Simulation summary

According to BEEF-vdW, ilmenite NaBiO3 (R-3) has a volume of 15.2 A^3/atom. In the lab, it shows a volume of 14.31 Å³/atom (diffraction).